First-principles data

Within rev-vdW-DF2, hexagonal La2O3 (P-3m1) is found to have a bulk modulus B0 of 119 GPa. When La2O3 (P-3m1) is measured, the bulk modulus is 102 GPa (powder, high-pressure X-ray diffraction).

Within r2SCAN meta-GGA, a random alloy of Ba3VNbO8 (R-3m) is found to have an energy of mixing of 3.5 meV/atom, a regular solution parameter Ω of 0.090 eV per shared site, a crystal density of 5.25 g/cm3 and a unit-cell volume increase over the Vegard value of -0.1 %.

In2Cu2Sn (C2/c) was studied in r2SCAN meta-GGA, where its Debye temperature from elastic constants equals 239.6 K.

Na2InYIBr5 (P1) (on the lattice of Na2InSbIBr5) was studied in HSE06 hybrid DFT, where its calculated minimum vertical band gap equals 4.037 eV.

A neutral native W interstitial (W(i)) in NbWS2Se2 (P3m1) (48-atom cell, from the pure elements) was studied in HSE06 hybrid DFT (remark: doubtful: it includes the strain energy of another functional's geometry), where its formation energy E_f equals 5.6 eV.

Within HSE06 hybrid DFT, SnGe4O9 (P321) is found to have an average volume per atom of 13 A^3/atom.

TlHgSnBr5 (C2/c) was studied in r2SCAN+rVV10, where its mean energy of the filled tin 5s states measured from the valence band edge equals -5.01 eV, its Sn 5p orbital occupancy per atom equals 1.4, its Br 4p orbital occupancy per atom equals 5.4 and its mean energy of the filled bromine 4p states measured from the valence band edge equals -2.38 eV.

Within r2SCAN meta-GGA, spinel ZnGa2O4 is found to have a cohesive energy E_coh of 4.66 eV/atom.

Pt substituting for Mg in Mg3N2 (Ia-3) (1 in 24) was studied in DSH, where its calculated widest gap in the density of states around EF equals 2.410 eV and its calculated HOMO-LUMO gap equals 2.410 eV. Measurements on undoped Mg3N2 (anti-bixbyite, Ia-3) find a band gap of 2.8 eV.

Within r2SCAN meta-GGA, Ca8PtAu2 (C2/m) is found to have a bare plasma frequency ωpl of 2.40 eV, a Fermi-surface rms average of vF of 3.43 ×10⁵ m/s, a bulk resistivity × electron mean free path of 31.5 ×10⁻¹⁶ Ω m², a smallest intraband plasma frequency of 2.14 eV, a maximum plasma frequency of 2.59 eV and a resistivity–mean free path product along the best axis of 28.2 ×10⁻¹⁶ Ω m².

Within r2SCAN+rVV10, Sr2NBr (P6_3/mmc) is found to have a heat of formation of -1.6 eV/atom.

Sc2CuAl (Amm2) was studied in r2SCAN meta-GGA, where its Fermi-level DOS projected onto Sc 3d orbitals (per eV per Sc atom) equals 0.98, its Fermi-level DOS projected onto Cu 3d orbitals (per eV per Cu atom) equals 0.11 and its Fermi-level DOS projected onto Al 3p orbitals (per eV per Al atom) equals 0.34.

Hg3S2Se (Cc) was studied in r2SCAN+rVV10, where its heat of formation equals -0.2 eV/atom.

Within r2SCAN+rVV10 shifted to the HSE06 gap, YBr (R-3m) is found to have a calculated offset of the absorption onset above the band gap of 0.45 eV, a direct absorption onset at α = 10 μm⁻¹ of 1.20 eV, an α_direct at λ = 589 nm of 24 per μm and a η_max of an ideal 0.5 μm thick solar cell (direct transitions only) of 16.7 %.

Neutral antisite Zr on the Ba sublattice (Zr(Ba)) in Ba2ZrTiO6 (Fm-3m) (30-atom cell) was studied in DFT (PBEsol) (remark: doubtful: the moment doesn't fit the electron count, so bands are partly filled on this k-mesh), where its net μ_spin per cell equals 1.859 μ_B and its largest atomic spin magnetic moment equals 0.358 μ_B.

Within r2SCAN meta-GGA, the (010) surface of LaSi3N5 (P212121) (ending in La over N, Si and N) is found to have a γ_surf of 2.5 J/m2.

A 2D slab of Ca2In2S5 (two layers, parallel, S over a deeper S) was studied in r2SCAN+rVV10, where its adhesion energy between the two layers equals 0.250 J/m2.

SrBe2N2 (I4/mcm) was studied in r2SCAN meta-GGA, where its electric field gradient Vzz at Sr equals -5.03 ×10²¹ V/m², its strontium electric field gradient (EFG) asymmetry parameter equals 0.00, its Sr quadrupolar coupling constant CQ (absolute value) equals 37.1 MHz, its highest-frequency Sr NQR line equals 6.19 MHz, its electric field gradient Vzz at Be equals 1.24 ×10²¹ V/m² and its beryllium electric field gradient (EFG) asymmetry parameter equals 0.12.

BaNd2PtO5 (P4/mbm) was studied in r2SCAN meta-GGA, where its powder SHG coefficient equals 0.00 pm/V and its maximum SHG coefficient d for parallel pump and harmonic polarizations equals 0.00 pm/V.

H3OBr (R3m) was studied in HSE06+D3, where its minimum optical phonon frequency ω_min at the Γ point (imaginary modes negative) equals 155.9 1/cm.

Within DFT (PBEsol), Pt3Cu4 (R3m) (-2% biaxial strain in the (0001) plane) is found to have a near-Fermi-level density of states (DOS, window half-width ≈ 0.2 eV) of 0.452 states/eV per atom, a strain energy of 14.65 meV/atom and an average of the two in-plane principal stresses (tension taken as positive) of -9.320 GPa.

Within r2SCAN meta-GGA, SrNi5Sn3 (Cmcm) is found to have an ε′(633 nm) of -4.8 and an imaginary relative permittivity (2nk) at 633 nm of 13.

Y3Rh7Cu2 (R-3m) was studied in r2SCAN meta-GGA, where its minimum Rh–Cu interatomic distance equals 2.56 Å, its distance between nearest rhodium atoms equals 2.60 Å, its minimum Y–Rh interatomic distance equals 3.01 Å and its minimum Y–Cu interatomic distance equals 3.03 Å.

Within r2SCAN meta-GGA, TiW3 (P4/mmm) is found to have a percentage change in lattice constant a for a volume change of 1% of 0.35 and a percent change in lattice parameter c per 1% change in volume of 0.30.

Fe6Ge2Si (P-62m) was studied in r2SCAN meta-GGA, where its logarithmic derivative of the magnetic moment with respect to volume equals 0.59 and its bulk modulus (K) equals 172 GPa.

Within r2SCAN+rVV10, CaZn2BiSb (P3m1) (remark: metallic, and in good metals electrons carry most of the heat) is found to have a Pugh's ductility index (B/G) of 3.51, a longitudinal sound velocity of 3.23 km s⁻¹, a shear-wave speed cs of 1.47 km s⁻¹, an average acoustic velocity of 1.65 km s⁻¹, a Debye temperature (ΘD) of 166 K and a minimum lattice thermal conductivity κ_min of 0.39 W/(m K).

Within r2SCAN+rVV10, P6_3/mmc Ta3AlC2(0001)/R-3m CaCN2(01-12) (remark: this method failed a lab check: work of separation) is found to have a work per unit area to separate the interface into two free surfaces of 1.33 J/m2.

Fm-3m BaF2(110)/Pnma SrRuO3(100) was studied in r2SCAN+rVV10 (remark: an idealized interface; this method failed its lab check), where its inverse interfacial capacitance density in the optical limit equals 7.0 m²/F and its EOT adder in the frozen-ion approximation equals 2.4 Å.

Within r2SCAN+rVV10, V2Te9 (C2/c) is found to have a magnetic moment per atom of 0.0 Bohr magnetons per atom.

Mg3CdTeS3 (R3m) (-0.5% uniaxial strain along [11-20]) was studied in r2SCAN meta-GGA, where its average volume per atom equals 26 A^3/atom.

Within r2SCAN + SOC, p-type carriers in Mg2PtSi (P6_3/mmc) (remark: The undoped crystal's own electrons and holes change the coefficient by 10 μV/K or more up to 10²¹ per cm³ at 300 K, up to 10²¹ at 600 K and up to 10²¹ at 900 K, and the second set's often at heavier doping and lower temperature too. Those values hang on the overlap, and on giving electrons and holes the same relaxation time) is found to have a Seebeck coefficient S at T = 600 K and doping concentration 1e+18 cm⁻³ of 2 uV/K, a Seebeck coefficient S at T = 600 K and doping concentration 1e+19 cm⁻³ of 2 uV/K, a Seebeck coefficient S at T = 600 K and doping concentration 1e+20 cm⁻³ of 2 uV/K and a Seebeck coefficient S at T = 600 K and doping concentration 1e+21 cm⁻³ of 3 uV/K.

YPtAl4 (Cmcm) was studied in r2SCAN meta-GGA, where its electronic density of states N(EF) with SO coupling equals 0.32 per eV per atom and its E_coh (SOC) equals 4.72 eV/atom.